r2SCAN predicts that the 193Ir Mössbauer spectrum of PdIr2S4 (Pnma) has a mean IS (vs. metallic Ir) of -0.53 mm/s. In the lab, RuSe2 (Pa-3) shows a band gap of 0.9 eV. HLE17 gives RuSe2 (Pa-3) (on the r2SCAN structure) a calculated E_gap of 0.75 eV. r²SCAN+D3(BJ) gives InSb3SeTe5 (R3m) a lowest q = 0 optical phonon frequency ν_opt (minus sign if imaginary) of 15.87 cm⁻¹. r2SCAN predicts that UNiB4 (I4/mmm) has a largest magnetic moment from the spin density integrated over an atomic sphere of 1.75 Bohr magnetons. r2SCAN predicts that Ti6CS2 (C2/m) has a mean imaginary dielectric constant ε₂ due to interband transitions at wavelengths of 800 to 2500 nm of 40. r2SCAN predicts that MoMn3Al2C2 (P3m1) has a shear modulus of 107 GPa and a Young's modulus E of 263 GPa. HSE06 predicts that YPt2Cu3 (Imm2) has an atomic volume of 16.0 A^3/atom. r²SCAN shifted to the HSE06 gap gives AuNpO5 (C2/m) a calculated blueshift of the absorption onset from the bandgap of 0.93 eV, an energy at which direct absorption first reaches 10 per micrometre of 2.88 eV, an α_direct at λ = 589 nm of 0.00 per μm and a η_max of an ideal 0.5 μm thick solar cell (direct transitions only) of 7.4 %. r²SCAN+rVV10 gives ZnPaBr6 (C2/m) a N_V (300 K) of 2.7e+21 per cm³, a splitting between the top valence band and the next same-spin band of 1.94 eV and a magnitude of the VBM offset between spin channels of 1.98 eV. r2SCAN gives SrMgSi2O6 (C2/c) an atomic volume of 13.5 A^3/atom. Experimentally, LiAlSi (F-43m) has a volume of 17.38 Å³/atom (diffraction). MS2 gives half-Heusler LiAlSi an atomic volume of 17.2 A^3/atom. r2SCAN predicts that CaAgP (P-62m) has a DOS at the Fermi level of 0.002 per eV per atom.